Crystal	Space group	Case	Functional	Remark	Result	lab value
monoclinic TiMnKCl₆	C2/c, No. 15	-	r2SCAN+U+rVV10	-	spin splitting between the valence band edges 1.90 eV; CBM offset between the two spin channels 0.67 eV	-
orthorhombic In₃PAsSb	C222₁, No. 20	-	PET-OMAD-S (machine-learned potential)	-	Debye temperature from elastic wave velocities 227.3 K	-
monoclinic V₂Ca₂O₇	C2/m, No. 12	-	r2SCAN+U	-	shear modulus μ 32 GPa; tensile modulus 84 GPa	-
triclinic GaPSSe₃	P1, No. 1	-	HSE06+BSE	-	electron–hole binding energy of the lowest direct excitonic state 0.356 eV	-
tetragonal GaLaSi	I4₁md, No. 109	-	DFT (r2SCAN)	-	bulk modulus 80 GPa	-
triclinic SbPbF₇	P-1, No. 2	-	rVV10	-	electron effective mass 1.21 m_0	-
tetragonal TaKCs₂Po₄	I-42m, No. 121	-	r2SCAN+rVV10	-	electron effective mass 0.87 m_0	-
Cu2ZnSiSe2Te2	C2	In substituting for Zn, 25% In	DFT-PBEsol	doubtful	cell spin magnetic moment 0.287 Bohr magnetons; largest local spin magnetic moment μ_spin 0.047 Bohr magnetons	-
tetragonal Ga₃Nb₅	I4/mcm, No. 140	-	r2SCAN+D4	-	enthalpy of formation -0.42 eV per atom	formation enthalpy -212 kJ/mol (powder, high-temperature direct synthesis calorimetry)
CuGaSiSe4	I-4	-	PET-MAD-S 1.6 (machine-learned potential)	-	enthalpy of formation -0.55 eV per atom	-
trigonal Bi₄Se₅	P-3m1, No. 164	-	r2SCAN+rVV10	-	enthalpy of formation -0.40 eV per atom	-
cubic perovskite TiPbO₃	-	-	RS-DDH	-	calculated E_gap 2.57 eV	-
monoclinic C₈H₈BF₂LiN₂O₄	P2₁/m, No. 11	-	r2SCAN+rVV10	-	electron DOS effective mass 22 m_0; conduction band effective density of states N_c at room temperature 2.6e+21 cm⁻³; ΔE to next CB 0.00 eV; m_h* 28 m_0; valence-band density-of-states effective mass 16 m_0; 300 K effective density of valence-band states N_V 1.5e+21 cm⁻³	-
ScCuRhSi2	F222	-	PET-OMat-S (machine-learned potential)	-	atomic volume 15.2 Å3/atom	-
rhombohedral RbB₂NbO₆	R-3, No. 148	-	DFT-PBEsol	-	atomic volume 13.2 Å3/atom	RbB2NbO6 (Pc): volume 13.71 Å³/atom (diffraction)
UReB3	P63/mmc	+1.2% biaxial strain in the (0001) plane	DFT (r2SCAN)	without LO-TO splitting	highest phonon wavenumber at q = 0 (without LO–TO splitting) 926 cm⁻¹	-